Simulation summary

| Compound | Symmetry | System | Functional | Remark | Calculated band gap [eV] | experimental value |
|---|---|---|---|---|---|---|
| NaTl2SnCl5 | Cmc21 | - | r2SCAN+rVV10 | - | 2.74 | - |
| SmTlTe2 | #166 | - | GW (G₀W₀@r2SCAN) | 4f levels left out | 1.43 | - |
| Al2SiO5 | #55 | - | DFT-HSE06 | - | 6.53 | Al2SiO5 (Pnma): band gap 9.1 eV (single crystal, XPS valence edge plus core-level electron energy loss onset) |
| zinc blende boron nitride | - | - | DFT-HSE06 | - | 5.79 | band gap 6.1 eV (zinc blende, indirect) |
| Mg5Pd2Pt4Hg | P4/mmm | - | DFT-r2SCAN | - | 0.00 | - |
| InGeSe3 | #162 | - | DFT-HSE06 | - | 1.52 | - |
| TlFeP2O8 | #12 | - | r2SCAN+U | - | 2.24 | - |
| C10H6Te2 | P-1 | -1.2% biaxial strain in the (001) plane | DFT (LDA) | - | 1.99 | - |
| Mn2CoTe4 | #227 | - | DFT-HSE06 | - | 0.00 | - |
| Cs3Dy3ZrS8 | R-3m | - | r2SCAN+rVV10 | 4f levels left out | 2.05 | - |
| InNa5O4 | #59 | - | DFT-HSE06 | - | 3.31 | - |
| barium hexafluorohafnate | #225 | - | DFT-HSE06 | - | 9.11 | - |
| Ta8Ba7O24 | #139 | - | DFT-r2SCAN | - | 0.00 | - |
| Ag2Se2O7 | #2 | - | DFT-HSE06 | - | 2.59 | - |
| CaCuIn5 | P4/mmm | - | r2SCAN+SOC | - | 0.00 | - |
| AuCo3Ca2 | #166 | (10-10) in-plane biaxial strain of -2% | PBEsol+DMFT | - | 0.00 | - |
| lanthanum oxyhydride | #129 | - | DFT-HSE06 | - | 3.41 | - |
| NiBaH3 | #194 | - | DFT-r2SCAN | - | 0.00 | - |
| ScTaSi2O8 | I-4m2 | - | DFT-HSE06 | - | 5.35 | - |
| GdBi2O4Cl | P4/mmm | - | DFT-HSE06 | - | 2.35 | band gap 2.34 eV (powder, diffuse reflectance) |
| Pd2ScLa | #123 | - | DFT-r2SCAN | - | 0.00 | - |
| ordered Cd0.75Zn0.25Se0.25Te0.75 | #156 | - | MS2 | - | 0.76 | - |
| ZrLiNaSe3 | #12 | (001) in-plane biaxial strain of -0.8% | DFT-HSE06 | - | 1.79 | - |
| CuCm3SnS7 | #173 | - | DFT-r2SCAN | - | 1.74 | - |